1. tetragonal HgTiHf (space group P4/nmm): r2SCAN V/N 19.9 Å^3/atom
2. orthorhombic ZnGeSb₂ (space group Pmma): r2SCAN+rVV10 V/N 28.1 Å^3/atom
3. cubic AlIn₃P₄ (space group P-43m): B3LYP V/N 25.1 Å^3/atom
4. orthorhombic AlAsO₄ (space group Cmcm): r2SCAN V/N 10.5 Å^3/atom [measured: AlAsO4 (P3121): volume 13.68 Å³/atom (diffraction)]
5. orthorhombic RhCo₂Rb₂S₄ (space group Fmmm): r2SCAN V/N 22.7 Å^3/atom
6. orthorhombic VTaB₃ (space group Cmcm): r2SCAN V/N 9.1 Å^3/atom
7. rhombohedral Ce₃LiNa₄Se₈ (space group R-3m): r2SCAN+rVV10 V/N 25.7 Å^3/atom
8. PdZrF6 (space group R-3): r2SCANh V/N 15.8 Å^3/atom
9. orthorhombic Zn₂Fe (space group Cmcm): r2SCAN V/N 13.1 Å^3/atom
10. tetragonal Pd₁₄Y₂B₅ (space group I4₁/amd): r2SCAN V/N 13.8 Å^3/atom [measured: volume 14.13 Å³/atom (diffraction)]
11. triclinic MoSn₂NaF₈ (space group P-1): r2SCAN+U V/N 16.5 Å^3/atom
12. cubic Ru₃Cr (space group Pm-3m): r2SCAN V/N 13.1 Å^3/atom